TmFe2Ge2 [I4/mmm, #139] was studied in r2SCAN, where its average Bader charge of Tm equals 1.62 e, its average Bader charge of Fe equals 0.17 e and its average Bader charge of Ge equals -0.98 e.

Within r2SCAN with spin–orbit coupling, Ba<sub>2</sub>Bi<sub>2</sub>O<sub>5</sub> [P4/mmm, no. 123] (remark: The undoped crystal's own electrons and holes change the coefficient by 10 μV/K or more up to 10²⁰ per cm³ at 300 K, up to 10²⁰ at 600 K and up to 10²⁰ at 900 K, and the second set's often at heavier doping and lower temperature too. Those values, of which some even have their sign reversed, hang on the overlap, and on giving electrons and holes the same relaxation time. r2SCAN can close a real gap. HSE06 gives these bands no gap) is found to have a n<sub>i</sub> at 300 K of 2.4e+20 per cm³, a n<sub>i</sub> at 600 K of 2.6e+20 per cm³ and a n<sub>i</sub> at 900 K of 2.8e+20 per cm³.

Rb<sub>3</sub>BAs<sub>2</sub> [C2/c, no. 15] (strained +1.8% in shear between [001] and [010]) was studied in HSE06, where its computed bandgap equals 2.0 eV.

Within r2SCAN+rVV10 and HSE06, C8H4MnO4 [P2/c] is found to have an electronic contribution to the dielectric constant of 3.06, an optical index n of 1.75, a n<sub>max</sub> − n<sub>min</sub> of 0.340, a R (below E<sub>g</sub>) of 0.074, an electronic polarizability of 16.8 Å³ per formula unit and a frequency of the highest polar LO mode of 3202 cm-1.

Within HSE06, S on O's site next to S on O's site in wurtzite ZnO [P63mc] (remark: shallow levels aren't counted) is found to have a most positive stable net charge of 2 e and a most negative stable charge state of 0 e.

Within r2SCAN with HSE06's shift, amorphous Si13In10As6S71 (remark: a learned potential made the glass) is found to have a n (λ = 1550 nm) of 2.123.

Dy<sub>2</sub>Co(SO<sub>4</sub>)<sub>2</sub>(TeO<sub>3</sub>)<sub>2</sub> [P-1, no. 2] was studied in r2SCAN+U, where its vibrational Helmholtz free energy at 50 K equals 79 meV per atom, its vibrational Helmholtz free energy at 100 K equals 77 meV per atom, its vibrational Helmholtz free energy at 200 K equals 66 meV per atom, its vibrational Helmholtz free energy at 298 K equals 49 meV per atom, its vibrational Helmholtz free energy at 600 K equals -38 meV per atom and its vibrational Helmholtz free energy at 1000 K equals -206 meV per atom.

Within r2SCAN+U shifted to the HSE06 gap, Ba<sub>2</sub>CoMnAl<sub>2</sub>F<sub>14</sub> [C2/c, no. 15] is found to have a long-wavelength index of refraction of 1.50, an electronic contribution to the dielectric constant of 2.25, a 589 nm refractive index of 1.51, an optical anisotropy Δn in the long-wavelength limit of 0.006, a 589 nm birefringence of 0.007 and a constringence of 98.

Within r2SCAN, Cs2Al2Si3O10 [Fdd2] is found to have an energy separation between the two highest valence bands of 0.00 eV.

Within HSE06 with spin–orbit coupling, NaNbSe<sub>2</sub> [P6<sub>3</sub>/mmc, no. 194] is found to have an intrinsic electrical conductivity divided by the relaxation time at 600 K of 0.00080 ×10¹⁸ per Ω m s and an intrinsic electrical conductivity divided by the relaxation time at 900 K of 0.036 ×10¹⁸ per Ω m s.

Within r2SCAN with spin–orbit coupling, Bi<sub>3</sub>AsS<sub>3</sub> [P2<sub>1</sub>/m, no. 11] (remark: The undoped crystal's own electrons and holes change the coefficient by 10 μV/K or more up to 10¹⁹ per cm³ at 300 K, up to 10²⁰ at 600 K and up to 10²⁰ at 900 K, and the second set's often at heavier doping and lower temperature too. Those values hang on the gap, and on giving electrons and holes the same relaxation time. r2SCAN usually makes a gap too narrow. HSE06 gives these bands a gap of 0.05 eV) is found to have an intrinsic electrical conductivity divided by the relaxation time at 300 K of 1.0 ×10¹⁸ per Ω m s, an intrinsic electrical conductivity divided by the relaxation time at 600 K of 3.8 ×10¹⁸ per Ω m s and an intrinsic electrical conductivity divided by the relaxation time at 900 K of 7.8 ×10¹⁸ per Ω m s.

a ZnSe<sub>1−x</sub>Te<sub>x</sub> (x = 0.5)/Hg<sub>x</sub>Cd<sub>1−x</sub>S (x = 0.375) heterostructure on a (110) InP substrate was studied in HSE06 with spin–orbit coupling, where its CBO (Hg<sub>0.375</sub>Cd<sub>0.625</sub>S relative to ZnSe<sub>0.5</sub>Te<sub>0.5</sub>) equals -1.265 eV, its VBO (ZnSe<sub>0.5</sub>Te<sub>0.5</sub> relative to Hg<sub>0.375</sub>Cd<sub>0.625</sub>S) equals 0.720 eV, its computed band gap of ZnSe<sub>0.5</sub>Te<sub>0.5</sub> equals 1.914 eV and its computed band gap of Hg<sub>0.375</sub>Cd<sub>0.625</sub>S equals 1.369 eV.

Re<sub>2</sub>P [Pnma, no. 62] was studied in PBEsol, where its bulk modulus B<sub>0</sub> equals 325 GPa. In the lab, it shows a bulk modulus of 304 GPa (powder).

Na<sub>2</sub>Sr<sub>4</sub>N [I4<sub>1</sub>/amd, no. 141] was studied in r2SCAN, where its transport spin polarisation P<sub>t</sub> (negative for minority spin) equals 0.00 %, its minimum plasma frequency over all directions equals 1.97 eV, its ħω_p (largest principal component) equals 2.47 eV, its resistivity–MFP product equals 35.9 10⁻¹⁶ Ω m², its (ρλ)_min (best transport axis) equals 31.0 10⁻¹⁶ Ω m² and its (ρλ)_max (worst axis) equals 52.3 10⁻¹⁶ Ω m².

Within r2SCAN, BaCu2SnS4 [C2] is found to have an E above hull of 29 meV per atom, a cohesive energy (E<sub>coh</sub>) of 4.05 eV/atom, a D<sub>calc</sub> of 4.39 g cm⁻³ and a formation energy with SOC of -0.937 eV/atom. When BaCu2SnS4 (trigonal, P31) is measured, the density is 4.532 g/cm³ (directly measured density).

Sn<sub>3</sub>O<sub>4</sub> [Pbam, no. 55] was studied in PBEsol, where its unit-cell parameter a equals 7.283 Å, its length of lattice vector b equals 9.422 Å, its cell length c equals 3.250 Å, its D<sub>calc</sub> equals 6.256 g cm⁻³, its average distance from each atom to its closest neighbor equals 2.109 Å and its minimum distance between any two atoms equals 2.065 Å.

perovskite KMgF<sub>3</sub> [Pm-3m, no. 221] was studied in vdW-DF-cx, where its unit-cell parameter a equals 4.014 Å. In experiments on it, a = 4 Å (perovskite).

Within r2SCAN, Y4InSnN2 [P-6m2] is found to have a reflectance (λ = 450 nm) of 45 %, a reflectance (λ = 550 nm) of 51 %, a reflectance (λ = 633 nm) of 52 % and a reflectance (λ = 650 nm) of 53 %.

Within r2SCAN+U, BaTi<sub>4</sub>O<sub>6</sub> [P4/mmm, no. 123] is found to have a largest atomic magnetic moment of 0.67 μB, a magnetisation μ<sub>0M</sub> of 0.00 T and an E(lowest non-FM order) − E(FM) of -31 meV per magnetic atom.

Ba<sub>7</sub>Sr<sub>5</sub>W<sub>4</sub>N<sub>16</sub> [P2<sub>1</sub>, no. 4] was studied in r2SCAN, where its d<sub>NN</sub>(W–N) equals 1.87 Å, its d<sub>NN</sub>(Sr–N) equals 2.54 Å and its d<sub>NN</sub>(Ba–N) equals 2.68 Å.

Within r2SCAN+rVV10, BaBiAs<sub>2</sub> [C2/m, no. 12] is found to have a ħω_p of 1.49 eV, a v<sub>F</sub>,rms of 4.71 ×10⁵ m/s, an interconnect figure of merit ρλ of 110 ×10⁻¹⁶ Ω m², a smallest principal plasma frequency of 0.83 eV, a largest principal plasma frequency of 2.07 eV and a ρλ along the most favorable axis of 59.7 ×10⁻¹⁶ Ω m².

Ni<sub>2</sub>Ga<sub>2</sub>Al [P-3m1, no. 164] (under biaxial strain of -0.5% in the (0001) plane) was studied in r2SCAN, where its average volume per atom equals 13 Å³/atom.

Within r2SCAN with spin–orbit coupling, Pt2TeSe3 [C2/m] (remark: The undoped crystal's own electrons and holes change the coefficient by 10 μV/K or more up to 10²⁰ per cm³ at 300 K, up to 10²⁰ at 600 K and up to 10²¹ at 900 K, and the second set's often at heavier doping and lower temperature too. Those values, of which some even have their sign reversed, hang on the gap, and on giving electrons and holes the same relaxation time. r2SCAN usually makes a gap too narrow. HSE06 gives these bands a gap of 0.30 eV) is found to have a smallest eigenvalue of the σ/τ tensor at zero doping and 300 K of 0.60 ×10¹⁸ per Ω m s, a smallest eigenvalue of the σ/τ tensor at zero doping and 600 K of 3.1 ×10¹⁸ per Ω m s and a smallest eigenvalue of the σ/τ tensor at zero doping and 900 K of 6.6 ×10¹⁸ per Ω m s.

HgBr2·H2O [Cmc21] was studied in r2SCAN+rVV10, where its computed bandgap equals 2.4 eV.

Within r2SCAN, IrPd<sub>2</sub>Ga<sub>8</sub> [C2/m, no. 12] is found to have an average volume per atom of 16 Å³/atom.

Within r2SCAN, Y<sub>2</sub>Pt<sub>3</sub>AuAl<sub>4</sub> [P-4m2, no. 115] is found to have a Re ε<sub>r</sub> at 633 nm wavelength of -9.3 and an Im(ε) at 633 nm of 14.

BaMg<sub>3</sub>Te<sub>4</sub> [P6<sub>3</sub>/mmc, no. 194] was studied in r2SCAN, where its static dielectric constant ε<sub>0</sub> equals 23.

the Pt<sub>2</sub>AuGa<sub>2</sub>(100) surface [P4/mbm, no. 127] (7.4 Å thin film) was studied in LDA (remark: doubtful: it includes the strain energy of another functional's geometry), where its E<sub>surf</sub> equals 1.8 J/m^2.

PaI2Br [Imm2] was studied in r2SCAN+rVV10, where its conduction-band effective mass equals 1.90 m_e.

Cu<sub>2</sub>SiS<sub>3</sub> [Cmc2<sub>1</sub>, no. 36] was studied in r2SCAN with spin–orbit coupling, where its Seebeck coefficient along a at zero doping and T = 900 K equals -106 μV/K, its Seebeck coefficient along b at zero doping and T = 900 K equals -132 μV/K and its intrinsic S<sub>cc</sub>(900 K) equals -397 μV/K.

La<sub>4</sub>SnGeTe<sub>2</sub> [P2/m, no. 10] was studied in r2SCAN+rVV10, where its average volume per atom equals 34 Å³/atom.

Ni<sub>2</sub>PdCu<sub>9</sub> [P4/mmm, no. 123] was studied in r2SCAN, where its ħω_p equals 5.98 eV, its v<sub>F</sub>,rms equals 6.14 ×10⁵ m/s, its interconnect figure of merit ρλ equals 8.96 ×10⁻¹⁶ Ω m², its smallest principal plasma frequency equals 5.98 eV, its largest principal plasma frequency equals 5.99 eV and its ρλ along the most favorable axis equals 8.85 ×10⁻¹⁶ Ω m².